DFT results

Al2Te5 (space group Cmc2_1)
functional: r2SCAN+rVV10
mean Bader basin volume (Al): 8.5 Å³
mean Bader basin volume (Te): 42.7 Å³

Li2CdSnS4 (space group Pmn21)
functional: HSE06
electronic permittivity: 4.42
refractive index: 2.10
birefringence: 0.090
reflectance below the gap: 0.126
electronic polarisability: 23.2 Å³ per formula unit

K2Li4PSb (space group Pmm2)
functional: HSE06
volume: 24.6 Å³ per atom

Mn2CoGe (space group F-43m), ε_biax = -2% in the (001) plane
functional: LDA
net magnetic moment: 0.75 μB per atom
lab value: unstrained Mn2CoGe (F-43m): saturation moment per atom 0.7475 μB (polycrystal, 5 K, SQUID)

CsCl-type TmCd (space group Pm-3m)
functional: r²SCAN
electron phonon coupling lambda: 0.34
three lowest branches share of lambda: 50 %
superconducting temperature without 4f moments: 0.00 K
superconducting temperature anisotropic without 4f moments: 0.00 K
Sommerfeld coefficient with phonon enhancement: 4.1 mJ/(K² mol of formula units)
states of both spins at Fermi level: 0.66 per eV per atom

Cu2WS4 (space group P-42m)
functional: r2SCAN and r2SCAN+rVV10
remark: signs depend on the cell's orientation
electrons' part of the Pockels coefficient (r41): -1.25 pm/V
electrons' part of the Pockels coefficient (r63): -0.83 pm/V

Sc5Ru4Sn (space group P4/mmm)
functional: r²SCAN
electrons per atom (filled shells, Sc 3d): 1.8
band centre from the Fermi level (filled shells, Sc 3d): -1.88 eV
electrons per atom (filled shells, Ru 4d): 7.5
band centre from the Fermi level (filled shells, Ru 4d): -1.77 eV
electrons per atom (filled shells, Sn 5s): 1.4
band centre from the Fermi level (filled shells, Sn 5s): -7.86 eV

ZrSn2O6 (space group P4_2/mnm)
functional: r²SCAN
lattice thermal conductivity in its best direction at 300 K by the Boltzmann equation in r2SCAN: 29.79 W/(m K)

AlCr5Se8 (space group F-43m)
functional: r²SCAN
shear modulus: 32.6 GPa
Young's modulus: 85.9 GPa
Poisson ratio: 0.31
density: 5.12 g/cm³
hydrostatic bulk modulus: 77.2 GPa
universal anisotropy index: 0.18

C15H15NSe2 (space group P-1)
functional: r2SCAN+rVV10
energy above hull: 176 meV/atom
cohesive energy: 4.87 eV/atom
density: 1.88 g/cm³

Mn3Co4Al (space group Im-3m)
functional: r²SCAN
net magnetic moment: 1.51 μB per atom

YRuSn2 (space group Cmcm), (001) surface, 14.7 Å film
functional: r²SCAN
mean distance to the nearest neighbour: 2.763 Å
distance between the film's outermost nuclei: 14.11 Å
shortest distance between two atoms: 2.633 Å

Sr3Pt2Ge4 (space group C2/m)
functional: r²SCAN
unscreened plasma energy of free electrons: 3.69 eV
least unscreened plasma energy over polarisations: 1.10 eV
lowest plasmon: 13.19 eV
sunlight absorbed by an opaque piece: 52 %
daylight through a 10 nm film: 35 %
width of hyperbolic range: 0.67 eV

monoclinic HfO2, In-Ta pair (In_Hf–Ta_Hf)
functional: HSE06
net spin moment (charge +1): 1 μB
net spin moment (charge 0): 0 μB
net spin moment (charge -1): 1 μB
net spin moment (charge -2): 2 μB

Ca2AgSi3 (space group Fmmm)
functional: HSE06 + SOC
undoped Seebeck coefficient with scattering by density of states (300 K): -2 μV/K
undoped Seebeck coefficient with scattering by density of states (600 K): -6 μV/K
undoped Seebeck coefficient with scattering by density of states (900 K): -8 μV/K

ThN, (001) thin film, around 13 angstroms thick, outermost thorium swapped out for titanium
functional: HSE06
computed band gap: 0.00 eV

Lu(OH)2Cl (space group Pnma)
functional: r2SCAN+rVV10
hole density of states mass: 2.4 m_e
effective density of valence states at 300 K: 9.2e+19 per cm³
distance to the next valence band: 0.00 eV

Ra2PrNbO6 (space group C2/m)
functional: r2SCAN shifted to the HSE06 gap
remark: 4f levels left out
onset of direct absorption at 1 per μm: 4.62 eV
computed onset above band gap: 0.21 eV
onset of direct absorption at 10 per μm: 5.15 eV
direct absorption at 589 nm: 0.00 per μm
efficiency of an ideal solar cell 0.5 μm thick by direct absorption: 0.0 %

SrCaAl4O8 (space group Imm2)
functional: r²SCAN
formation energy: -3.32 eV per atom

Ba6Hf3S13 (space group P2)
functional: HSE06
computed band gap: 1.04 eV

Ba3Si2As4 (space group C2/c)
functional: r²SCAN
lattice thermal conductivity along a at 300 K by the Boltzmann equation in r2SCAN: 1.17 W/(m K)
lattice thermal conductivity along b at 300 K by the Boltzmann equation in r2SCAN: 1.01 W/(m K)
lattice thermal conductivity along c at 300 K by the Boltzmann equation in r2SCAN: 1.05 W/(m K)
free path beyond which half of the heat is carried at 300 K by the Boltzmann equation in r2SCAN: 19.6 nm
mean lattice thermal conductivity with one isotope of each element at 300 K by the Boltzmann equation in r2SCAN: 1.15 W/(m K)
share of the heat-carrying phonons' scattering that is by four-phonon collisions at 300 K by the Boltzmann equation in r2SCAN: 13.1 %

CsRbLi4AsP (space group Pmm2)
functional: PBEsol+D3(BJ)
formation energy: -0.65 eV per atom

Ta5WMo6 (space group Immm)
functional: r²SCAN
remark: metallic, and in good metals electrons carry most of the heat
bulk over shear modulus: 2.65
longitudinal sound speed: 5.20 km/s
transverse sound speed: 2.61 km/s
mean sound speed: 2.92 km/s
Debye temperature: 342 K
minimum lattice thermal conductivity: 0.90 W/(m K)

Sr2CaRuO6 (space group P21/c)
functional: r²SCAN
mean Bader basin volume (Sr): 16.5 Å³
mean Bader basin volume (Ca): 10.9 Å³
mean Bader basin volume (Ru): 9.2 Å³
mean Bader basin volume (O): 13.9 Å³